Measured properties

| formula | volume of the conventional unit cell [Å³], experimental |
|---|---|
| C4H5O3N (P212121, Z = 4, 295 K, diffraction) | 499 |
| Lu2CoGa8 (Ho2CoGa8 type, P4/mmm, 11 atoms per cell) | 190 |
| Na2SrV2CoO8 (P21/c, 56 atoms per cell, 293 K, diffraction) | 721 |
| SrFeO3 (perovskite type, Pm-3m, 5 atoms per cell) | 58 |
| Mn3Si (BiF3 type, Fm-3m, Z = 4, superstructure cell) | 187 |
| Li2Pd (P6/mmm, Z = 1, diffraction) | 42 |
| Cs2MnSnTe4 (Fddd, 64 atoms per cell, diffraction) | 2670 |
| KCrF3 (C2/m, Z = 4, diffraction) | 291 |
| H4C2BrN3 (P21/c, 40 atoms per cell, 291 K, diffraction) | 489 |
| Ta (P-4, 30 atoms per cell, 120 K, diffraction) | 549 |
| Cs3Cu2Bi5S10 (Pnnm, Z = 2, diffraction) | 1110 |
| Lu2Te4O11 (C2/c, 68 atoms per cell, 293 K, diffraction) | 951 |
| HfB2 (ZrB2 type, hexagonal, P6/mmm, Z = 1, X-ray diffraction) | 30 |
| LiMn2O4 (Fd-3m, Z = 8, diffraction) | 556 |
| NbN (fcc, Fm-3m, Z = 4, 1773 K) | 88 |
| Ga2Nd (AlB2 type, P6/mmm, 3 atoms per cell) | 67 |